Table 2. Ionization energy of some elements
Element	IE (eV)
Li	5.39
Be	9.32
B	8.30
C	11.26
N	14.53
O	13.62
F	17.42
Ne	21.56
Na	5.14
Mg	7.65